## Dy2Mn2BeB7 (space group Pmc2_1, #26)
r²SCAN results
volume: 10 Å3/atom

## AsSe (space group P21/c), at 2 GPa
r2SCAN+D3(BJ) results
volume: 24 Å3/atom
experiment: AsSe (P21/c) at ambient pressure: volume = 26.63 Å³/atom (diffraction)

## δ-tungsten carbide, biaxially strained by +1.5% in the (11-20) plane
GGA-PBEsol results
volume: 11 Å3/atom
experiment: unstrained WC (P-6m2): volume = 10.38 Å³/atom (diffraction)

## UBrCl4 (space group P-1, #2)
r2SCAN+rVV10 results
volume: 31 Å3/atom

## BaCaLa2Rh (space group P4/mmm)
r²SCAN results
volume: 39 Å3/atom

## CsNpVCl6 (space group P312, #149)
r2SCAN+U+rVV10 results
volume: 34 Å3/atom

## Rb2ScSi4O10F (space group I4/m, #87)
r²SCAN results
volume: 15 Å3/atom
experiment: volume = 14.63 Å³/atom (298 K, diffraction)

## NaGeSi2As3 (space group P6_3/m, #176)
r2SCAN+rVV10 results
volume: 28 Å3/atom

## RbCu3O2 (space group P-3m1)
r²SCAN results
volume: 19 Å3/atom

## Na3RuO5 (space group P3_121, #152)
r²SCAN results
volume: 13 Å3/atom

## cobalt digermanide (space group P4_2/mnm, #136)
r²SCAN results
volume: 17 Å3/atom

## GeSb3Te6 (space group P2_1/m, #11)
r2SCAN+rVV10 results
volume: 33 Å3/atom

## TlCaVO4 (space group P2_1/m, #11)
r2SCAN+rVV10 results
volume: 17 Å3/atom

## NiRh5Zn4 (space group P4/mmm, #123)
r²SCAN results
volume: 13 Å3/atom

## Ge0.929Si0.071O2 (space group P4_2/mnm, #136), random mixed crystal
r²SCAN results
volume: 9 Å3/atom

## Th2AmAs3 (space group Immm)
r2SCAN+rVV10 results
volume: 27 Å3/atom

## NaBaMgGaSe4 (space group I-4)
GGA-PBEsol results
volume: 27 Å3/atom

## Hf4ZrRh (space group P4/mmm, #123)
PET-OMAD-S (machine-learned potential) results
volume: 20 Å3/atom

## Mn5B2 (space group C2/c, #15), +3% strain applied along the [010] axis
GGA-PBEsol results
volume: 9 Å3/atom

## LuCo4B4 (space group P4_2/nmc, #137)
r²SCAN results
volume: 9 Å3/atom

## PbZn2S3 (space group P3m1)
MACE-MPA-0 (machine-learned potential) results
volume: 24 Å3/atom

## 1T-titanium(IV) sulfide
vdW-DF3-opt2 results
volume: 19 Å3/atom
experiment: volume = 18.96 Å³/atom (diffraction)

## Cu4SnS4 (space group Pnma, #62)
r²SCAN results
volume: 18 Å3/atom
experiment: Cu4SnS4 (P21/c): volume = 18.66 Å³/atom (170 K, diffraction)

## zincblende boron phosphide (space group F-43m, #216), -2% strain applied along the [110] axis
r²SCAN results
volume: 11 Å3/atom
experiment: unstrained BP (F-43m): volume = 11.68 Å³/atom (diffraction)